Experimental results

LaTe (NaCl structure, Fm-3m, Z = 4, X-ray powder diffraction) | lab-measured | unit cell volume 265.8 Å³
LiIn (NaTl type, Fd-3m, Z = 8, 300 K) | lab-measured | unit cell volume 313.4 Å³
LiLa2Si2Ge4 (Cmmm, Z = 2, 293 K, diffraction) | lab-measured | unit cell volume 381.8 Å³
OsSi (CsCl type, Pm-3m, 2 atoms per cell) | lab-measured | unit cell volume 26.01 Å³
SrCu2(BO3)2 (tetragonal, I-42m, 44 atoms per cell) | lab-measured | unit cell volume 538 Å³
Ti3Al (DO19, P63/mmc, Z = 2) | lab-measured | unit cell volume 134 Å³
NiSb (P63/mmc, Z = 2, diffraction) | lab-measured | unit cell volume 69.1 Å³
SbH4NCl6 (C2/c, Z = 4, diffraction) | lab-measured | unit cell volume 886.5 Å³
U2CuP2H24O24 (P4/nnc, 106 atoms per cell, diffraction) | lab-measured | unit cell volume 1027 Å³
LiNbO3 (ferroelectric, R3c, 30 atoms per cell, single crystal, hexagonal axes) | lab-measured | unit cell volume 318.4 Å³
Cs2Au2Cl6 (tetragonal perovskite superlattice, I4/mmm, 20 atoms per cell) | lab-measured | unit cell volume 609.8 Å³
TiCo2 (C36, P63/mmc, Z = 8, Co-rich) | lab-measured | unit cell volume 296.9 Å³
ZnP2 (tetragonal, P41212, Z = 8) | lab-measured | unit cell volume 477.8 Å³
CdH10C3SCl2O2 (Pna21, 76 atoms per cell, 150 K, diffraction) | lab-measured | unit cell volume 899.6 Å³
PrFe2Ge2 (ThCr2Si2 type, I4/mmm, Z = 2, powder, X-ray diffraction) | lab-measured | unit cell volume 173 Å³
SrPtGe3 (BaNiSn3 type, I4mm, 10 atoms per cell, powder, X-ray Rietveld refinement) | lab-measured | unit cell volume 204 Å³